Within BEEF-vdW, TiAgCu (I4mm) (remark: without LO-TO splitting) is found to have a highest optical phonon frequency at Γ of 233 1/cm.
Within r²SCAN, VCu2 (I4/mmm) is found to have a minimum Cu–Cu interatomic distance of 2.52 angstrom and a minimum V–V interatomic distance of 2.57 angstrom.
xenotime yttrium phosphate (I41/amd) was studied in r²SCAN, where its V/N equals 12.0 Å³ per atom. Experiment gives YPO4 (I41/amd) a volume of 11.90 Å³/atom (diffraction).
BaPdTe (P-6m2) was studied in PET-MAD-S 1.6 (machine-learned potential), where its lowest ω_opt(Γ) (< 0 if imaginary) equals 58.34 1/cm.
Within r²SCAN, the 193Ir Mössbauer spectrum of LaIr3AuB (P6/mmm) is found to have an Ir Mössbauer shift δ (w.r.t. Ir metal) of -0.02 mm/s.
A nitrogen-for-oxygen substitution (N(O)) in trirutile zinc tantalate (4f site at (0.31, 0.31, 0), at the chemical potential limit giving the lowest defect formation energy) was studied in r2SCAN with HSE06 band edges, where its defect formation energy at the valence band maximum (q = +1) equals 1.53 eV, its defect formation energy at the valence band maximum (q = 0) equals 2.51 eV and its defect formation energy at the valence band maximum (q = -1) equals 3.96 eV.
Within PBEsol, MgCdZn2Te4 (P-4m2) is found to have a lowest ω_opt(Γ) (< 0 if imaginary) of 35.46 1/cm.
Within r2SCAN+rVV10, TiC(100) [Fm-3m]/NdCuS2(110) [P21/c] is found to have a minimum atom–atom distance between film and substrate of 1.81 angstrom and an interface dipole Δ of 0.459 eV.
V4AuC2S (P-6m2) was studied in PBEsol (remark: without LO-TO splitting), where its highest optical phonon frequency at Γ equals 706 1/cm.
Pb3Sn2S2Te3 (Cm) was studied in HISS+SOC, where its calculated bandgap energy equals 0.00 eV.
Bi(SO3)F (P21/m) was studied in HSE06, where its calculated minimum vertical gap between the valence and conduction bands equals 4.93 eV.
MgAl2Cl8 (C2/c) was studied in r2SCAN+rVV10, where its incompressibility equals 12 GPa.
Within G0W0 from r2SCAN (with r2SCAN's spin-orbit coupling added), vacancy-ordered double perovskite cesium hexachlorostannate is found to have a calculated G0W0+SOC direct band gap of 5.62 eV and a calculated energy of the minimum direct gap above Eg in G₀W₀ with SO coupling of 0.00 eV.
Within r2SCAN+rVV10, Cs2AgCmBr6 (Fm-3m) is found to have a calculated bandgap energy of 2.88 eV.
La2Y3Si4 (P21/c) was studied in r²SCAN, where its magnetization equals 0.056 T and its P(EF) equals 34 %.
A hydrogen interstitial defect (H(i)) in Ag3SbSe2S2 (C2) (growth conditions most conducive to defect formation) was studied in r2SCAN+rVV10 with HSE06 band edges, where its formation energy for EF in the middle of the band gap equals 1.04 eV.